Simulation summary

## cubic RhF6 (rhodium hexafluoride) [Im-3m, no. 229]
r2SCAN results
mean atomic volume: 18.5 Å³ per atom

## orthorhombic MoRuGe [Pnma, no. 62], nonmagnetic calculation
r2SCAN results
mean atomic volume: 14.7 Å³ per atom

## MgCdS2 [P3m1], -1.5% uniaxial strain along [0001]
RPBE results
mean atomic volume: 25.5 Å³ per atom

## tetragonal HfTiNi2Sn2 [P-4m2, no. 115]
PBEsol results
mean atomic volume: 17.6 Å³ per atom

## rhombohedral KScO2 [R-3m, no. 166]
LDA results
mean atomic volume: 12.9 Å³ per atom

## rock-salt TiN [Fm-3m], at 3 GPa
MEAM (force field) results
mean atomic volume: 9.5 Å³ per atom
experimental value: TiN (Fm-3m) at ambient pressure: volume 9.51 Å³/atom (diffraction)

## cubic indium nitride
PBEsol results
mean atomic volume: 15.5 Å³ per atom
experimental value: InN (P63mc): volume 15.39 Å³/atom (diffraction)

## monoclinic Al2Te5 [C2/m, no. 12]
r2SCAN+rVV10 results
mean atomic volume: 32.5 Å³ per atom